At the an estimate of Ce³⁺'s light (PBEsol ΔSCF and a learned potential's force constants, scaled to measurement) level, ordered LiBaMgAlGe0.5Si0.5N4 (space group No. 5) shows an estimated Ce³⁺ 5d–4f photoluminescence (PL) energy of 1.95 eV.

According to r2SCAN+D3(BJ), an isolated sheet of Nb3SBr7 (space group No. 156) (2-layer slab) (remark: doubtful) has a surface electron affinity χ of 6.01 eV.